First-principles data

When Rh2PdPt6 (C2/m) is calculated with r2SCAN, the atomic volume is 15 Å^3/atom.

We ran r2SCAN on CdBeS2 (I-42d) and found that its atomic volume is 19 Å^3/atom.

When MgSiN₂ (magnesium silicon nitride) (#160) is calculated with PBEsol, the atomic volume is 11 Å^3/atom.

When Na5AgF6 (C2/m) is calculated with r2SCAN, the atomic volume is 13 Å^3/atom.

When CsInUBr₆ (#163) is calculated with r²SCAN+U, the atomic volume is 46 Å^3/atom.

We ran PET-OMAD-S (machine-learned potential) on BaAlGeH (#156) (+0.5% uniaxial strain along [0001]) and found that its atomic volume is 21 Å^3/atom. In the lab, unstrained BaAlGeH (P3m1) shows a volume of 21.32 Å³/atom (300 K, diffraction).

We ran PBE+D3 on helvine (Be₃Mn₄Si₃O₁₂S) (remark: D3 may have made this false) and found that its atomic volume is 12 Å^3/atom. Experimentally, it has a volume of 12.14 Å³/atom (diffraction).

When VH₂ (vanadium dihydride) (#139) is calculated with r2SCAN, the atomic volume is 7 Å^3/atom. As measured, VH2 (Fm-3m) has a volume of 6.49 Å³/atom (diffraction).